Task: estimate the r2SCAN result for Hg4NaRb (P6/mmm).
Answer: Vzz(Rb) -0.39 ×10²¹ V/m², quadrupole asymmetry parameter for rubidium 0.00, unsigned quadrupole coupling constant (QCC) of Rb 1.25 MHz, highest Rb NQR frequency 0.623 MHz, Vzz(Na) 0.72 ×10²¹ V/m² and quadrupole asymmetry parameter for sodium 0.00

Task: estimate the HSE06 result for CoCuS2 (R-3m).
Answer: conduction-band effective mass 0.49 m_0

Task: estimate the r2SCAN result for Zn3Se2S (Cc) (at 300 K).
Answer: median free path ℓ of the phonons that carry heat 230 nm, median heat-carrier speed 2.5 km/s and thermal-conductivity-weighted median phonon lifetime 77 ps

Experiment gives ZrW2O8 (P213) an optical gap of 4.0 eV (at an unstated temperature).
Task: estimate the r²SCANh result for zirconium tungstate (P2_13) (on the r2SCAN structure).
Answer: calculated VBM–CBM gap 5.0 eV

Q: What does HSE06 give for a random alloy of Cu1.5Ag1.5AsS4 (Pmn2_1)?
A: The calculated VBM–CBM gap is 1.1 eV.

Task: estimate the r2SCAN result for Cm2CF2 (P-3m1).
Answer: DOS effective mass md* of the conduction band 0.92 m_0, electron effective density of states (Nc) at 300 K 2.2e+19 per cm³, energy separation to the next conduction band of the same spin 0.00 eV, effective mass (holes) 2.0 m_0, effective hole mass for density of states calculations 6.2 m_0 and valence band effective density of states Nv at 300 K 3.9e+20 per cm³

Task: estimate the r²SCAN0 result for rock salt uranium monoxide.
Answer: calculated VBM–CBM gap 0.0 eV

Q: What does r2SCAN give for Al2MnY (Cmcm)?
A: The magnetization is 0.48 T and the spin polarization at the Fermi level is -36 %.

Task: estimate the r2SCAN result for CuMgNaS2 (P2/c).
Answer: DOS effective mass md* of the conduction band 0.83 m_0, electron effective density of states (Nc) at 300 K 1.9e+19 per cm³, gap to the next-higher conduction band 0.14 eV, effective mass (holes) 1.5 m_0, effective hole mass for density of states calculations 2.0 m_0 and valence band effective density of states Nv at 300 K 7e+19 per cm³

Q: What does r2SCAN give for Au4Ba5Mg4 (I4/m)?
A: The bulk resistivity times mean free path along the axis where the product is largest is 27.8 ×10⁻¹⁶ Ω m².

Q: What does r²SCAN+rVV10 give for C20H22F6S2Sb (P-1)?
A: The unsigned quadrupole coupling constant (QCC) of S is 28.6 MHz and the highest S NQR frequency is 15.2 MHz.

Task: estimate the PBEsol+DMFT at 600 K, paramagnetic result for SrNi2O4 (P21/m).
Answer: largest equal-time local moment along one axis in DMFT 1.37 μB, largest screened local moment along one axis from paramagnetic DMFT 1.00 μB and paramagnetic DFT+DMFT gap 0.0 eV

Q: What does HSE06 give for Ta on Mo's site in MoTe2 (P-6m2) (site 2h at 1/3 2/3 0.32) (remark: further charges may be stable)?
A: The acceptor ionization energy (0/−1) is 0.26 eV and the Ec − ε(0/−1) is 1.01 eV.

Q: What does DD-RSH-CAM give for a vacant I site in I3RhTe6 (R-3c)?
A: The ε(+1/0) − Ev is 1.03 eV, the donor ionization energy (+1/0) is 0.43 eV, the acceptor ionization energy (0/−1) is 1.11 eV and the Ec − ε(0/−1) is 0.36 eV.

Task: estimate the HSE06 result for Li3NdSb2 (P-3m1).
Answer: intrinsic electrical conductivity in the a direction divided by the relaxation time at 300 K 0.35 ×10¹⁸ per Ω m s, intrinsic electrical conductivity in the a direction divided by the relaxation time at 600 K 1.8 ×10¹⁸ per Ω m s, intrinsic electrical conductivity in the a direction divided by the relaxation time at 900 K 4.4 ×10¹⁸ per Ω m s, intrinsic electrical conductivity in the c direction divided by the relaxation time at 300 K 0.83 ×10¹⁸ per Ω m s, intrinsic electrical conductivity in the c direction divided by the relaxation time at 600 K 4.0 ×10¹⁸ per Ω m s and intrinsic electrical conductivity in the c direction divided by the relaxation time at 900 K 8.2 ×10¹⁸ per Ω m s

Q: What does r2SCAN give for InNbO6Ra2 (Fm-3m)?
A: The VB1–VB2 splitting is 0.00 eV.